DFT results

Al3As2N (Cmc21) / B1WC / calculated E_gap 2.38 eV
NbFe4 (I4/mmm) / DFT-PBEsol / calculated E_gap 0.00 eV
CsAuCl2 (P6_3/mmc) / r2SCAN+rVV10 / calculated E_gap 3.94 eV
BaSn2O3 (C2/c), at 0.5 GPa / vdW-DF-C09 / calculated E_gap 1.08 eV
ScRhO3 (Pnma) / DFT-r2SCAN / calculated E_gap 1.42 eV
Hf3SnO8 (P2) / DD-RSH-CAM with spin-orbit coupling / calculated E_gap 6.82 eV
L10 CrPt (P4/mmm) / DFT-HSE06 / calculated E_gap 0.00 eV
wolframite-type MgMoO4 (P2/c) / DFT-HSE06 / calculated E_gap 3.95 eV [experiment: MgMoO4 (C2/m): optical gap = 4.97 eV (the energy at which the edge's Urbach tails converge, from 100 to 500 K, by optical absorption, on a single crystal)]
V5As (Cmmm) / DFT-r2SCAN / calculated E_gap 0.00 eV
(CO2)(TeF6) (R-3) / DD-r2SCANH with spin-orbit coupling / calculated E_gap 9.20 eV
PbSeO4 (I4_1/a) / DFT-r2SCAN / calculated E_gap 3.52 eV [experiment: PbSeO4 (P21/c): band gap = 4.3 eV (powder, diffuse reflectance)]
Cs3RbSn4Bi2Sb2 (Pm), 2 + 2 superlattice / DFT-HSE06 / calculated E_gap 0.33 eV
Ag2MgSiSe3S (Cm) / DFT-HSE06 / calculated E_gap 1.91 eV
Ag2ZnCoF6 (P2_1/c) / DFT-HSE06 / calculated E_gap 2.99 eV
Li2MnSbSe4 (P2/m) / DFT-r2SCAN / calculated E_gap 0.00 eV
RuRhAl2 (P4/mmm) / DFT-r2SCAN / calculated E_gap 0.00 eV
Ba5SeS3Te (Cm) / DFT-HSE06 / calculated E_gap 2.73 eV
AlSe (Pnnm) / DFT-PBEsol / calculated E_gap 1.48 eV
In2AlP2N (P3m1) / B1WC (remark: doubtful: the run may have ended in a false, metastable or unconverged electronic or spin state) / calculated E_gap 0.26 eV
antiperovskite FeCo3N / DFT-HSE06 / calculated E_gap 0.00 eV
RbTl2ClF2 (P2_1/m) / r2SCAN+rVV10 / calculated E_gap 3.37 eV
Pd2O2F3 (C2/c) / DFT-r2SCAN / calculated E_gap 0.00 eV
BiCdO2F (P2_1/m) / DFT-HSE06 / calculated E_gap 3.87 eV
TaMoRu3Rh3 (P-6m2) / DFT-HSE06 / calculated E_gap 0.00 eV